With r2SCAN, we obtain for ZrNbWPd (Immm) a computed band gap of 0.00 eV.

With HSE06, we obtain for Cd2ZnGe2O7 (P-421m) a computed band gap of 2.97 eV.

Calculations on the SrMg2P2 (11-20) surface (P-3m1) (8.6 Å thick) with PBEsol yield a computed band gap of 1.53 eV.

With r2SCAN, we obtain for VNi6Al (P4/mmm) a computed band gap of 0.00 eV.

With WC, we obtain for LaLuO3 (Pnma) a computed band gap of 4.21 eV. Measurements on it find an optical gap of 5.6 eV (at an unstated temperature, on a single crystal).

Calculations on Ca2Cu2Te3 (C2/m) with r2SCAN yield a computed band gap of 0.20 eV.

Calculations on Zn2HfPbO6 (R3) with mBJ yield a computed band gap of 1.97 eV.

With HSE06, we obtain for a random solid solution of Mo0.062Ga0.938N (P63mc) a computed band gap of 1.24 eV.

With r2SCAN+rVV10, we obtain for C38H30CuN4O4 (P-1) a computed band gap of 1.53 eV.

Calculations on Ba3TiSn2O9 (P-3m1) with PBEsol yield a computed band gap of 2.69 eV.

With r2SCAN+U+rVV10, we obtain for Co3Sb4O6F6 (R3) a computed band gap of 2.89 eV.

With PBEsol, we obtain for HfZn3Ga3 (R-3m) (-0.5% biaxial strain in the (0001) plane) a computed band gap of 0.00 eV.

Calculations on delta′-NbN (P63/mmc) with r2SCAN yield a computed band gap of 0.00 eV. As measured, NbN (Fm-3m) has a band gap of 0 eV (a metal, no gap).

Calculations on Al2GaN2As (I4mm) with HSE06 yield a computed band gap of 0.00 eV.

Calculations on K2MgCdP2 (P-4m2) with HSE06 yield a computed band gap of 1.76 eV.

With GW (G₀W₀@r2SCAN), we obtain for KNaMg2Bi2 (P4mm) a computed band gap of 1.02 eV.

With r2SCAN, we obtain for Sc3HfZn8 (P3m1) a computed band gap of 0.00 eV.

Calculations on CrHfCN (Pmma) (superlattice with a 2 + 2 repeat) with GAM yield a computed band gap of 0.00 eV.

With GW (G₀W₀@PBE), we obtain for HgCd4Se5 (I-4) a computed band gap of 0.89 eV.

With HSE06, we obtain for Sr4PtAu (P-1) a computed band gap of 0.00 eV.

With HSE06, we obtain for Ba2Eu2Sb2O (I4/mmm) a computed band gap of 0.28 eV.

With HSE06@PBE, we obtain for wurtzite CdS (P63mc) (-2% (10-10) biaxial strain) a computed band gap of 2.12 eV. Measurements on unstrained CdS (P63mc) find a band gap of 2.4 eV (295 K).

Calculations on Al7SbC32N16H32Br24 (C2) with HSE06 yield a computed band gap of 2.54 eV.

With r2SCAN, we obtain for Rb2HfBr4I2 (C2/m) (+2.4% uniaxial strain along [010], other dimensions held) a computed band gap of 3.18 eV.

With HSE06, we obtain for C14H12F3NO4 (P-1) a computed band gap of 3.23 eV.

With HSE06, we obtain for Li2FeTeO6 (P1) a computed band gap of 1.47 eV.

With HSE06, we obtain for CuSnSbO6 (P42nm) a computed band gap of 2.26 eV.

Calculations on SnCd3SSe3 (R3m) with HSE06 yield a computed band gap of 0.00 eV.

With HSE06, we obtain for Sc4TiCd5 (P4/mmm) (biaxially strained by +1% in the (110) plane, cell otherwise fixed) a computed band gap of 0.00 eV.

Calculations on Sc6Ni5Ge (Cmmm) with r2SCAN yield a computed band gap of 0.00 eV.

Calculations on NaCl-type MgSe (-4.5% [111] uniaxial strain) with OFR2 yield a computed band gap of 1.76 eV. Measurements on unstrained MgSe (zinc blende, F-43m) find a band gap of 4.05 eV (300 K).

With PBEsol, we obtain for rock-salt ZrC a computed band gap of 0.00 eV.